Computed values

We ran r2SCAN on Na5NpO6 in C2/m and found that its volumetric mass density is 4.83 g/cm³, its formation energy with respect to competing phases is -40 meV per atom and its E$_{coh}$ per atom is 4.50 eV/atom.
When RbNaCu$_{2}$O$_{4}$ in P2$_{1}$/m is calculated with r2SCAN+rVV10, the volumetric mass density is 3.92 g/cm³, the formation energy with respect to competing phases is 49 meV per atom and the E$_{coh}$ per atom is 3.83 eV/atom.
When La$_{2}$GaGe$_{2}$ in Immm is calculated with r2SCAN, the volumetric mass density is 6.58 g/cm³, the formation energy with respect to competing phases is 107 meV per atom and the total DOS at the Fermi energy is 0.61 per eV per atom.
We ran r2SCAN+rVV10 on YScSe3 in Fdd2 and found that its volumetric mass density is 4.71 g/cm³, its formation energy with respect to competing phases is 11 meV per atom and its E$_{coh}$ per atom is 5.41 eV/atom.
We ran r2SCAN on Ca$_{3}$Bi$_{2}$Si$_{3}$O$_{12}$ in Ia-3d and found that its volumetric mass density is 5.27 g/cm³, its formation energy with respect to competing phases is 71 meV per atom and its E$_{coh}$ per atom is 5.66 eV/atom.
We ran r2SCAN on LiTiF3 in Pm-3m and found that its volumetric mass density is 3.88 g/cm³ and its E$_{coh}$ per atom is 4.57 eV/atom.
We ran r2SCAN on half-Heusler ZrIrSb and found that its volumetric mass density is 10.61 g/cm³, its formation energy with respect to competing phases is -350 meV per atom and its E$_{coh}$ per atom is 6.21 eV/atom.
When KCuMnS$_{2}$ in I-4m2 is calculated with r2SCAN, the volumetric mass density is 3.61 g/cm³, the formation energy with respect to competing phases is -17 meV per atom and the E$_{coh}$ per atom is 3.81 eV/atom.
We ran PBE on TbMg$_{6}$ in R-3m and found that its volumetric mass density is 3.01 g/cm³, its formation energy with respect to competing phases is 17 meV per atom and its total DOS at the Fermi energy is 0.47 per eV per atom.
When LiRuIn2 in Fm-3m is calculated with PBEsol, the volumetric mass density is 8.447 g/cm³, the mean nearest-neighbor separation is 2.783 Å, the a is 6.427 Å and the average distance from the In site to its 8 nearest neighbors is 2.783 Å. As measured, it has a = 6.439 Å (diffraction).
When ScGaAl$_{3}$ in Cmmm is calculated with PBEsol, the volumetric mass density is 3.89 g/cm³ and the total DOS at the Fermi energy is 0.31 per eV per atom.
We ran r2SCAN+rVV10 on orthorhombic gallium(III) selenide in Imm2 and found that its volumetric mass density is 5.07 g/cm³, its formation energy with respect to competing phases is 7 meV per atom and its E$_{coh}$ per atom is 3.52 eV/atom. Experiment gives Ga2Se3 (phase not stated) a cohesive energy of 3.37 eV per atom (heats of formation).
When PdBr$_{2}$ (palladium(II) bromide) in R-3m is calculated with r2SCAN+rVV10, the volumetric mass density is 5.87 g/cm³, the formation energy with respect to competing phases is 56 meV per atom and the E$_{coh}$ per atom is 2.81 eV/atom. Experiment gives PdBr2 (P21/c) a density of 5.17 g/cm³ (289 K) and a cohesive energy of 2.47 eV per atom (heats of formation).
We ran r2SCAN+rVV10 on PdBrCl in P-1 and found that its volumetric mass density is 4.94 g/cm³ and its E$_{coh}$ per atom is 2.93 eV/atom.
We ran r2SCAN+rVV10 on Cs$_{2}$AgFeBr$_{6}$ in Fm-3m and found that its volumetric mass density is 4.92 g/cm³ and its E$_{coh}$ per atom is 3.10 eV/atom.
When RbAlO$_{2}$ (rubidium aluminate) in I-42d is calculated with r2SCAN, the volumetric mass density is 3.88 g/cm³, the formation energy with respect to competing phases is -160 meV per atom and the E$_{coh}$ per atom is 5.29 eV/atom.